Sr2GaSbO6 (space group I4/m) by r2SCAN+U -> calculated band-gap energy 2.2 eV; vs measured: band gap 3.83 eV (B-site ordered tetragonal double perovskite, powder, 300 K, diffuse reflectance)
TlCuAmSe3 (space group Cmcm, #63) by DFT-HSE06 -> calculated band-gap energy 0.0 eV
Cu2BeSiTe4 (space group I-4) by DFT-HSE06 -> calculated band-gap energy 1.4 eV
V6SiAs (space group Pm-3, #200) by DFT-HSE06 -> calculated band-gap energy 0.0 eV
TiCo3H (space group Pm-3m, #221) by DFT-HSE06 -> calculated band-gap energy 0.0 eV
BaCaZn (space group P4/mmm, #123) by DFT-r2SCAN -> calculated band-gap energy 0.0 eV
Sc2CuGa (space group P4/mmm, #123) by DFT-r2SCAN -> calculated band-gap energy 0.0 eV
lanthanum yttriate (space group R-3, #148), R-3 site ordering, fraction of unlike pairs = 56% by M06-2X (remark: doubtful: a label or description may not fit the structure that was computed) -> calculated band-gap energy 7.9 eV